Simulation summary

ordered K0.5Na0.5H (R-3m, no. 166) | r²SCAN | E_g^dir (r2SCAN starting bands): 4.18 eV
KLi2As (Pmmn, no. 59) | r²SCAN | E_g^dir (r2SCAN starting bands): 1.20 eV
mercuric bromoiodide (Cmc21, no. 36) | r²SCAN | E_g^dir (r2SCAN starting bands): 2.48 eV [lab value: HgIBr (alloy, Cmc21): band gap 2.7 eV (approximate absorption edge from UV-vis diffuse reflectance)]